First-principles data

Ca2Ta2O7 in Fd-3m by DFT-r2SCAN => volume 12.9 Å³ per atom; vs measured: volume 12.67 Å³/atom (diffraction)
Mg2AuInS4 in I-42m, +1% biaxial strain in the (001) plane by PET-MAD-S 1.6 (machine-learned potential) => volume 23.5 Å³ per atom
Mg2SbH in P21/m by DFT-r2SCAN => volume 22.5 Å³ per atom
C14H4S12 in P-1, at a pressure of 2 GPa by rVV10 => volume 13.8 Å³ per atom; vs measured: C14H4S12 (P-1) at ambient pressure: volume 15.67 Å³/atom (292 K, diffraction)
V2RhCo in P4/mmm by DFT-PBEsol => volume 12.2 Å³ per atom
TaZn7 in Fm-3m by PET-OMAD-S (machine-learned potential) => volume 14.5 Å³ per atom
NbRhCu4 in F-43m, at a pressure of 9 GPa by PET-MAD-S 1.6 (machine-learned potential) => volume 12.1 Å³ per atom
ScGa3N4 in Cm by DFT-r2SCAN => volume 12.1 Å³ per atom
CsBrCl2 in P63/mmc by HSE06+D3 => volume 31.8 Å³ per atom
Cs2LiCdF6 in Fm-3m by MS0 => volume 16.6 Å³ per atom
BeCdGe2As4 in I-4 by DFT-r2SCAN => volume 22.4 Å³ per atom
Sr2HoIrO6 in C2/m by DFT-r2SCAN => volume 13.7 Å³ per atom
BaLaZn2Ge2 in P-3m1 by HSE03 => volume 25.6 Å³ per atom
rhombohedral BS by DFT (LDA) => volume 13.0 Å³ per atom
Ba2Zn2PBiO in Cm by DFT-PBEsol => volume 23.6 Å³ per atom
wurtzite-stannite Li2CdGeS4 by DFT-r2SCAN => volume 21.3 Å³ per atom; vs measured: volume 21.10 Å³/atom (296 K, diffraction)
Sr4S3 in R-3m by r2SCAN+rVV10 => volume 31.2 Å³ per atom
CsHF2 in P63/mmc by DFT-HSE06 => volume 23.9 Å³ per atom
NaCoPO4 in P21/c by r2SCAN+U => volume 13.8 Å³ per atom; vs measured: volume 13.75 Å³/atom (150 K, diffraction)
Pt4Sn12Bi in Im-3 by DFT-r2SCAN => volume 25.4 Å³ per atom
LaZrAs in P4/nmm by optB88-vdW => volume 25.1 Å³ per atom
In2Ga2AsP2Sb in P2, +1% biaxial strain parallel to (100) by DFT-r2SCAN => volume 25.9 Å³ per atom
LaMg3Co in P21/m by DFT-r2SCAN => volume 22.4 Å³ per atom
Rb2SrO2 in P-3m1 by DFT-r2SCAN => volume 24.8 Å³ per atom
Ga2AlBP4 in R3m by AM05 => volume 18.0 Å³ per atom
Cr2PdNi3P3 in Amm2 by HSEsol => volume 11.7 Å³ per atom
Y4CuAg2Al in R-3m by DFT-r2SCAN => volume 23.1 Å³ per atom
CoMoSe4 in P3m1 by r2SCAN+rVV10 => volume 19.5 Å³ per atom
NaPS2 in Cc by DFT-PBEsol => volume 22.3 Å³ per atom
La4Zn2Mg in R-3m by DFT-r2SCAN => volume 29.6 Å³ per atom
Re2MoTe6 in C2/m by r2SCAN+rVV10 => volume 25.1 Å³ per atom
LaCuAlGa2 in Fmm2 by MACE-MPA-0 (machine-learned potential) => volume 19.7 Å³ per atom